Simulation summary

At the r2SCAN level, orthorhombic SrSi6N8 [Imm2] shows a D_calc of 3.47 g/cm^3, an energy relative to the most stable decomposition products of -4 meV/atom and an E_coh per atom of 5.84 eV/atom.
According to GW (G0W0 from PBE), O3-RhNaO2 [R-3m] (+3% biaxial strain in the (0001) plane) has a calculated band gap of 2.24 eV. As measured, unstrained RhNaO2 (R-3m) has a band gap of 1.8 eV (298 K, UV-vis diffuse reflectance).
At the r2SCAN level, HfP2S6 [Fdd2] shows an orientationally averaged effective hole mass (harmonic average) of 1.578 m₀.
According to r2SCAN, monoclinic strontium zinc tungstate [C2/m] has a magnetic moment per atom of 0.00 Bohr magnetons per atom.
According to G0W0 from HSE06, orthorhombic RbNaO (rubidium sodium oxide) [Cmcm] has a minimum direct G0W0 band gap (HSE06 starting point) of 3.74 eV and a G0W0 offset of the lowest direct gap above the band gap (HSE06 starting point) of 0.10 eV.
According to PBE, zincblende magnesium selenide has an atomic volume of 26.9 Å³ per atom.
At the PBE level, La2IrSi [Pmn21] shows a D_calc of 8.18 g/cm^3, an energy relative to the most stable decomposition products of 57 meV/atom, an E_coh per atom of 5.82 eV/atom and a DOS(E_F) of 0.93 per eV per atom.
At the r2SCANh level, trigonal titanium dibromide [P-3m1] shows a largest local moment of 1.59 Bohr magnetons, a J_s of 0.00 T and a ferromagnetic stabilization energy relative to the lowest competing magnetic order of -26 meV per magnetic atom.
At the PBE level, MoB [P-6m2] shows a magnetic moment per atom of 0.00 Bohr magnetons per atom.
At the r2SCAN level, orthorhombic Hf3TaB4 (hafnium tantalum boride) [Pmm2] shows a D_calc of 12.68 g/cm^3, an energy relative to the most stable decomposition products of 30 meV/atom, an E_coh per atom of 7.27 eV/atom and a DOS(E_F) of 0.36 per eV per atom.
At the r2SCAN+rVV10 level, NaInTe2 [I4/mcm] shows a calculated Kane energy E_P of the lowest direct interband transition of 0.00 eV.
According to r2SCAN+rVV10, monoclinic LiBaFeSe3 (lithium barium iron selenide) [C2/m] has an energy relative to the most stable decomposition products of 36 meV/atom.